{"compound": "Zr2CuZn3(001) surface", "space_group": "Pmm2", "system": "terminated by a half layer of Zn over Zn, Zr and Cu", "method": "r²SCAN", "work function [eV]": 4.13}
{"compound": "rock-salt magnesium oxide", "system": "+1% strain applied along the [001] axis", "method": "r²SCAN", "volume [Å³ per atom]": 9.3, "experiment": "unstrained MgO (Fm-3m): volume = 9.33 Å³/atom (diffraction)"}
{"compound": "amorphous Ga12Sb13Te27.8Se47.2", "method": "a learned potential", "density [g/cm³]": 5.167, "number density [atoms/nm³]": 32.103}
{"compound": "La4In5O13", "space_group": "Pbam", "method": "SevenNet-0 (machine-learned potential)", "formation energy [eV per atom]": -2.39}
{"compound": "Sr3Al2SnO9", "space_group": "P-3m1", "method": "r²SCAN", "rms displacement at 298 K (O, c) [Å]": 0.089, "rms displacement at 298 K (O, perpendicular to c) [Å]": 0.088}
{"compound": "Ba3Al2F12", "space_group": "Pnnm", "method": "r²SCAN", "highest phonon frequency [cm-1]": 701, "highest longitudinal phonon frequency at gamma [cm-1]": 701, "mean phonon frequency [cm-1]": 283, "Debye temperature of the mean phonon frequency [K]": 543, "widest phonon gap [cm-1]": 34, "zero point energy [meV/atom]": 52.7}
{"compound": "RuRhCdSn", "space_group": "F-43m", "system": "keeping the RuRhZnSn lattice", "method": "PET-OMat-S (machine-learned potential)", "remark": "without LO-TO splitting", "highest zone-center phonon frequency [cm⁻¹]": 224}
{"compound": "La3Cu2B2N3", "space_group": "I4/mmm", "method": "r²SCAN", "elastic constant (C11) [GPa]": 202, "elastic constant (C12) [GPa]": 127, "elastic constant (C13) [GPa]": 82.5, "elastic constant (C33) [GPa]": 244, "elastic constant (C44) [GPa]": 73.2, "elastic constant (C66) [GPa]": 91.9}
{"compound": "C (carbon)", "space_group": "Fd-3m", "system": "complex of a substitutional Sn dopant and a substitutional Al dopant", "method": "HSE", "binding energy (positive if they attract) (Fermi level at the valence band's top) [eV]": 3.96, "binding energy (positive if they attract) (Fermi level at mid-gap) [eV]": -0.37, "binding energy (positive if they attract) (Fermi level at the conduction band's bottom) [eV]": -1.91, "binding energy (positive if they attract) (between neutral defects) [eV]": 0.75}
{"compound": "Cr5Si3", "space_group": "I4/mcm", "method": "MS2", "volume [Å³ per atom]": 12.0, "experiment": "volume = 12.18 Å³/atom (diffraction)"}
{"compound": "Dy2MoO5", "space_group": "P2/m", "method": "r²SCAN", "shear modulus [GPa]": 65, "Young's modulus [GPa]": 173}
{"compound": "MnSn(PO4)2(010) surface", "space_group": "P21/m", "method": "r²SCAN+U", "surface ionization energy [eV]": 6.91}
{"compound": "L12 Pt3Ag", "space_group": "Pm-3m", "system": "Sn in dilute solid solution", "method": "r²SCAN", "remark": "it replaces Ag", "heat of solution at saturation [eV]": 0.03, "change of volume [Å³ per solute atom]": 2.6}
{"compound": "PbFCl-type barium hydride chloride", "method": "r²SCAN", "hole mass (in the ab plane) [m_e]": 9.2, "hole mass (along c) [m_e]": 0.71}
{"compound": "Ti5Pt4Ga", "space_group": "P4/mmm", "method": "r²SCAN", "net magnetic moment [μB per atom]": 0.00}
{"compound": "δ′-strontium metasilicate", "system": "positive charge carriers (holes)", "method": "HSE06 with spin–orbit coupling", "remark": "The holes are so heavy that they may hop rather than move in bands, which the calculation assumes", "Seebeck coefficient at 600 K (doping 1e+18 per cm³) [μV/K]": 776, "Seebeck coefficient at 600 K (doping 1e+19 per cm³) [μV/K]": 577, "Seebeck coefficient at 600 K (doping 1e+20 per cm³) [μV/K]": 378, "Seebeck coefficient at 600 K (doping 1e+21 per cm³) [μV/K]": 173}
{"compound": "Zn4Ti3Ge3O16", "space_group": "P1", "method": "r²SCAN", "remark": "without LO-TO splitting", "highest zone-center phonon frequency [cm⁻¹]": 804}
{"compound": "Ni5Ir2Ga", "space_group": "Fmmm", "method": "r²SCAN", "permittivity at 633 nm (ε1)": -11, "permittivity at 633 nm (ε2)": 27}
{"compound": "Ta6PtSn", "space_group": "Pm-3", "system": "neutral Sn antisite on the Pt site, 32-atom simulation cell", "method": "HSE", "density of states within about 0.4 eV of the Fermi level [states/eV per atom]": 0.752}
{"compound": "GeMn2F6", "space_group": "P-31m", "method": "MACE-MPA-0 (machine-learned potential)", "shear modulus (Hill average) [GPa]": 24.90, "Young's modulus (Hill average) [GPa]": 67.40, "elastic constant C11 [GPa]": 123.0, "elastic constant C12 [GPa]": 72.70, "elastic constant C13 [GPa]": 61.77, "elastic constant C33 [GPa]": 79.50}
{"compound": "C9H13FN6O3", "space_group": "P-1", "method": "r²SCAN+rVV10", "mean electron effective mass [electron masses]": 3.30}
{"compound": "YAg7Al5", "space_group": "C2", "system": "neutral Al-on-Ag antisite (next to 5 Ag, 5 Al and 2 Y), 26-atom cell", "method": "optB88-vdW", "density of states within about 0.4 eV of the Fermi level [states/eV per atom]": 0.289}
{"compound": "HfTe2 (hafnium ditelluride)", "space_group": "R-3m", "system": "2D form, 1-layer slab", "method": "r²SCAN+D3(BJ)", "cleavage energy [J/m²]": 0.31}
{"compound": "NaTaWN4", "space_group": "Pnma", "method": "r²SCAN+rVV10", "density [g/cm³]": 8.29, "energy above competing phases [meV/atom]": 5, "cohesive energy [eV/atom]": 6.18}
{"compound": "monoclinic GdTaO4(001)/orthorhombic Bi2GeO5(100) interface", "method": "r²SCAN+rVV10", "work of separation [J/m²]": 1.94, "shortest distance across [Å]": 2.17, "interface dipole [eV]": 0.34}
{"compound": "Ca3SeO6", "space_group": "R-3", "system": "conduction electrons", "method": "r²SCAN with spin–orbit coupling", "Seebeck coefficient at 900 K (doping 1e+18 per cm³) [μV/K]": -619, "Seebeck coefficient at 900 K (doping 1e+19 per cm³) [μV/K]": -421, "Seebeck coefficient at 900 K (doping 1e+20 per cm³) [μV/K]": -232, "Seebeck coefficient at 900 K (doping 1e+21 per cm³) [μV/K]": -84}
{"compound": "Bi3O5", "space_group": "P-1", "system": "(010) surface, ending in Bi over Bi, O and 2 O", "method": "r²SCAN", "outer atoms move out from slab middle (Bi) [Å]": -0.31}
{"compound": "Ca7Bi3N2", "space_group": "I4/mmm", "method": "r²SCAN+rVV10", "shear modulus [GPa]": 31.6, "Young's modulus [GPa]": 78.9, "Poisson ratio": 0.25, "density [g/cm³]": 5.14, "hydrostatic bulk modulus [GPa]": 52.8, "universal anisotropy index": 0.43}
{"compound": "MgSeO4", "space_group": "Pnma", "system": "interstitial O", "method": "HSE", "transition level above valence band (+2/+1) [eV]": 1.02, "transition level below conduction band (+2/+1) [eV]": 4.60, "transition level above valence band (+1/0) [eV]": 1.50, "transition level below conduction band (+1/0) [eV]": 4.13, "transition level above valence band (0/-2) [eV]": 3.79, "transition level below conduction band (0/-2) [eV]": 1.84}
{"compound": "YCoAl5", "space_group": "P4/mmm", "system": "+3% uniaxial strain along [100]", "method": "GGA-PBEsol", "density of states within about 0.2 eV of the Fermi level [states/eV per atom]": 0.281, "energy relative to the unstrained cell [meV/atom]": 8.824, "uniaxial stress, positive in tension [GPa]": 5.533}
{"compound": "Cs2CeAcSe4", "space_group": "P2/m", "method": "r²SCAN+rVV10", "nearest neighbours (Ce–Se) [Å]": 3.02, "nearest neighbours (Ac–Se) [Å]": 3.11, "nearest neighbours (Cs–Se) [Å]": 3.60}
{"compound": "Ba5In3HfTa3O18", "space_group": "C2/m", "method": "r²SCAN", "bulk modulus [GPa]": 164}